Calculated properties

- BaIrO3 (Pm-3m): SCAN cell length a 4.018 Å; vs observed: a = 4.101 Å (diffraction)
- FrAu3Se2 (P-3m1): DFT-r2SCAN cell length a 6.483 Å, lattice parameter c 5.335 Å
- InGa4AlSb6 (P2), phosphorus on the antimony site (P_Sb) (next to 1 Al, 2 Ga and 1 In), 1 out of 24: DFT-r2SCAN cell length a 6.176 Å, unit-cell parameter b 6.178 Å, lattice parameter c 9.774 Å, average nearest-neighbor distance at the 4-coordinate dopant site 2.475 Å, relative variation of the volume per atom -1.407 %
- 2H-MoS2 (P63/mmc): r2SCAN+rVV10 cell length a 3.173 Å, lattice parameter c 12.44 Å; vs observed: a = 3.15 Å (hexagonal)
- Ga2AlB2As5 (R3m), tin on the gallium site (Sn_Ga) (site 2 of 2), 1 out of 6: DFT-r2SCAN cell length a 3.791 Å, lattice parameter c 46.96 Å, average nearest-neighbor distance at the 4-coordinate dopant site 2.566 Å, relative variation of the volume per atom 2.094 %
- Mg6ZnIn2 (P-62m): DFT-r2SCAN cell length a 8.078 Å, lattice parameter c 3.416 Å
- Ir5Rh2Co7 (P3m1), platinum on the cobalt site (Pt_Co) (site 6 of 7), Pt doping level: 14.3%: DFT-r2SCAN cell length a 2.677 Å, lattice parameter c 29.58 Å, average nearest-neighbor distance at the 12-coordinate dopant site 2.704 Å, relative variation of the volume per atom 2.521 %
- stannite Cu2ZnSiTe4: DFT-HSE06 cell length a 5.985 Å, lattice parameter c 11.96 Å, mass per unit volume 5.668 g/cm3, average nearest-neighbor distance ⟨d_NN⟩ 2.566 Å, smallest first-neighbour distance of tellurium 2.540 Å, first-shell Te bond distance (max.) 2.684 Å; vs observed: a = 5.98, c = 11.78 Å (tetragonal), density 5.77 g/cm³ (stannite, 300 K, X-ray)
- alpha-AuO2F6, external pressure of 2 GPa: r2SCAN+D3(BJ) cell length a 4.828 Å, unit-cell parameter b 4.902 Å, lattice parameter c 4.940 Å, mass per unit volume 5.245 g/cm3, average nearest-neighbor distance ⟨d_NN⟩ 1.734 Å, smallest first-neighbour distance of oxygen 1.134 Å; vs observed: AuO2F6 (P-1): a = 4.935, b = 4.98, c = 5.013 Å (single crystal, 151 K, single-crystal X-ray diffraction, on the paper's own axes)
- ordered AuIn0.5Al0.5SSe (C2), -2% biaxial strain parallel to (010): DFT-r2SCAN cell length a 7.998 Å, mass per unit volume 6.419 g/cm3, average nearest-neighbor distance ⟨d_NN⟩ 2.355 Å
- InAl2BP4 (Amm2), beryllium on the boron site (Be_B), 1 out of 4: DFT-r2SCAN cell length a 3.761 Å, unit-cell parameter b 7.714 Å, lattice parameter c 10.80 Å, average nearest-neighbor distance at the 4-coordinate dopant site 2.305 Å, relative variation of the volume per atom 0.663 %
- Li2SrGeSe4 (I-42m), external pressure of 0.5 GPa: DFT-HSE06 cell length a 6.871 Å, lattice parameter c 8.082 Å, mass per unit volume 4.265 g/cm3, average nearest-neighbor distance ⟨d_NN⟩ 2.514 Å, smallest first-neighbour distance of strontium 3.229 Å, first-shell Sr bond distance (max.) 3.311 Å
- 1T-TiS2 (P-3m1), +1% uniaxial strain along [0001]: r2SCAN+D3(BJ) cell length a 3.401 Å, lattice parameter c 5.742 Å, mass per unit volume 3.234 g/cm3, average nearest-neighbor distance ⟨d_NN⟩ 2.416 Å, smallest first-neighbour distance of sulfur 2.416 Å, first-shell S bond distance (max.) 2.416 Å; vs observed: unstrained TiS2 (CdI2 type, P-3m1): a = 3.4, c = 5.69 Å; unstrained TiS2 (P-3m1): density 3.21 g/cm³ (polycrystal)
- Pd6CuAu2Zn3 (Cmmm), at 5 GPa: DFT-r2SCAN cell length a 4.084 Å, unit-cell parameter b 12.25 Å, lattice parameter c 6.814 Å, mass per unit volume 12.59 g/cm3, average nearest-neighbor distance ⟨d_NN⟩ 2.599 Å, smallest first-neighbour distance of palladium 2.547 Å
- cubic BAs (F-43m): HSE06+D3 cell length a 4.724 Å; vs observed: a = 4.777 Å
- ordered WGe0.2Si1.8 (I4mm), niobium on the tungsten site (Nb_W) (site 1 of 5), Nb doping level: 5%: DFT-r2SCAN cell length a 3.225 Å, lattice parameter c 39.31 Å, average nearest-neighbor distance at the 10-coordinate dopant site 2.631 Å, relative variation of the volume per atom 0.359 %
- Fr2AgGaF6 (Fm-3m), cadmium on the gallium site (Cd_Ga), 1 out of 4: DFT-r2SCAN cell length a 8.928 Å, average nearest-neighbor distance at the 6-coordinate dopant site 2.242 Å, relative variation of the volume per atom 0.898 %
- BaIrIn4 (Pmma), lead on the indium site (Pb_In) (next to 2 Ir), 1 out of 16: DFT-r2SCAN cell length a 8.689 Å, unit-cell parameter b 4.453 Å, lattice parameter c 8.007 Å, average nearest-neighbor distance at the 2-coordinate dopant site 2.649 Å, relative variation of the volume per atom 0.581 %
- Be4Si2O7(OH)2 (Cmc21): vdW-DF3-opt2 cell length a 8.712 Å, unit-cell parameter b 15.160 Å, lattice parameter c 4.575 Å; vs observed: a = 8.713, b = 15.268, c = 4.568 Å (diffraction, on the paper's own axes)
- barite-type PbSO4: r2SCAN0 cell length a 8.438 Å, unit-cell parameter b 5.405 Å, lattice parameter c 6.964 Å; vs observed: a = 8.48 Å (synchrotron powder XRD, on the paper's own axes)
- pyrochlore Nd2Zr2O7: revTPSS cell length a 10.709 Å; vs observed: a = 10.678 Å (pyrochlore)
- Pt4Au (C2/m): DFT-PBEsol cell length a 4.806 Å, unit-cell parameter b 2.780 Å, lattice parameter c 11.63 Å, mass per unit volume 21.08 g/cm3, average nearest-neighbor distance ⟨d_NN⟩ 2.773 Å, average distance between Au and its 12 nearest neighbours 2.816 Å